Crystal, Symmetry, System, Theory, "Lowest optical phonon frequency at Γ (PBEsol, negative if imaginary) [cm⁻¹]", Highest Γ-point phonon frequency without LO-TO splitting (PBEsol) [cm⁻¹], "Minimum phonon wavenumber over wave vectors that double the unit cell (DFT-PBEsol, negative when imaginary) [cm⁻¹]", "Largest imaginary phonon frequency from PBEsol (shown as negative, 0 if none) [cm⁻¹]", Maximum phonon frequency (PBEsol) [cm⁻¹], ⟨ωph⟩ from PBEsol [cm⁻¹], measured
indium sulphide, I41md, element: In, "PBEsol, harmonic", 38, 344, 15, 0, 360, 186, "In2S3 (tetragonal defect spinel, I41/amd): highest zone-centre phonon = 367 cm⁻¹ (Raman scattering)"
Br1 Cl5 Nb1 Rb1, P1, element: Rb, "PBEsol, harmonic", 29, 349, 15, 0, 374, 141, -